Computed values

Q: What does DFT (r2SCAN) give for Ge₂K₂O₇Pb₂ in P3̄?
A: The V/N is 17.7 Å³ per atom.

Q: What does DFT-PBEsol give for CdPtSn in F4̄3m?
A: The V/N is 21.3 Å³ per atom.

Task: estimate the DFT (r2SCAN) result for FeMnMo in R3̄m.
Answer: V/N 12.9 Å³ per atom

Q: What does r2SCAN+U give for Cl₆NaNiRh in P3̄1c?
A: The V/N is 22.2 Å³ per atom.

Task: estimate the PET-OMat-S (machine-learned potential) result for GeNi₃Ru₃Si₅ in P4mm.
Answer: V/N 12.8 Å³ per atom

Q: What does r2SCAN+U give for Fe2Sn(PO4)3 in R-3c?
A: The V/N is 12.7 Å³ per atom.

Q: What does DFT (r2SCAN) give for Ni₆Si₂Tm₃ in Im3̄m?
A: The V/N is 14.6 Å³ per atom.

Task: estimate the DFT (r2SCAN) result for Cl₅FLuY in I4mm.
Answer: V/N 32.2 Å³ per atom

Q: What does DFT (r2SCAN) give for Hf12Ti5N18 in P-3m1?
A: The V/N is 11.4 Å³ per atom.

Q: What does DFT (r2SCAN) give for LaNi₂Sn₂ in P4/nmm?
A: The V/N is 20.3 Å³ per atom.

Q: What does PET-MAD-S 1.6 (machine-learned potential) give for ordered Sn₁.₅Si₁.₅C₄ in R3m (at 4.5 gigapascals)?
A: The V/N is 11.9 Å³ per atom.

Task: estimate the DFT (r2SCAN) result for NiPTi₂ in P2₁/m.
Answer: V/N 13.9 Å³ per atom

Task: estimate the DFT (r2SCAN) result for PmSn₃U in Cmmm.
Answer: V/N 27.4 Å³ per atom

Q: What does DFT-PBEsol give for HgBeS2 in Cm?
A: The V/N is 18.9 Å³ per atom.

Q: What does DFT (r2SCAN) give for AsMnMo in P4̄3m?
A: The V/N is 15.3 Å³ per atom.

Task: estimate the r2SCAN+D3(BJ) result for C₁₂H₁₂N₂Te₂ in P1̄ (under uniaxial strain of +2.4% in the [001] direction).
Answer: V/N 11.3 Å³ per atom
Measurements on unstrained C12H12N2Te2 (P-1) find a volume of 11.63 Å³/atom (93 K, diffraction).

Task: estimate the r2SCAN+D3(BJ) result for ClNaO₆Ra₂ in Fm3̄m.
Answer: V/N 13.8 Å³ per atom

Task: estimate the SevenNet-0 (machine-learned potential) result for AgAl₂Cu₂Rh₃ in Pmmm (under uniaxial strain of +0.8% in the [010] direction).
Answer: V/N 13.8 Å³ per atom

Q: What does hybrid DFT (HSE06) give for O₆RuSrTe in P312 ((0001) in-plane biaxial strain of -2.25%)?
A: The V/N is 13.8 Å³ per atom.

Q: What does SevenNet-0 (machine-learned potential) give for CaSSe₃Sr₅Te₂ in Cm?
A: The V/N is 32.3 Å³ per atom.

Q: What does r2SCAN+U give for VAs2O7 in P21?
A: The V/N is 13.8 Å³ per atom.

Q: What does DFT-PBEsol give for BeGeN₂ in I4̄2d ((100) in-plane biaxial strain of -0.8%)?
A: The V/N is 9.2 Å³ per atom.

Task: estimate the r2SCAN+U result for Ti2Si2O7 in C2/m.
Answer: V/N 11.1 Å³ per atom

Task: estimate the DFT (LDA) result for GeS₂Se₂Ti in P3̄m1.
Answer: V/N 19.4 Å³ per atom

Q: What does hybrid DFT (HSE06) give for Ti2Al5 in C2/m?
A: The V/N is 15.9 Å³ per atom.

Task: estimate the DFT-PBEsol result for Hf₂Si in I4/mcm.
Answer: V/N 18.2 Å³ per atom

Task: estimate the DFT (r2SCAN) result for AuCs in Cmcm.
Answer: V/N 40.1 Å³ per atom
In experiments on AuCs (Pm-3m), the volume is 38.60 Å³/atom (293 K, diffraction).

Q: What does hybrid DFT (HSE06) give for Ag₃CuNb₂ in P6̄m2?
A: The V/N is 16.4 Å³ per atom.

Task: estimate the DFT-PBEsol result for Zr3In2S6 in C2/m (-2.25% biaxial strain in the (010) plane).
Answer: V/N 21.7 Å³ per atom

Task: estimate the DFT (r2SCAN) result for AlBF₂O₃Ra in P6̄2c.
Answer: V/N 12.8 Å³ per atom

Task: estimate the r2SCAN+U+rVV10 result for Cl₆Co₂Cu in C2/c.
Answer: V/N 23.6 Å³ per atom

Task: estimate the DFT (r2SCAN) result for HfTiRh2 in P4/mmm.
Answer: V/N 15.9 Å³ per atom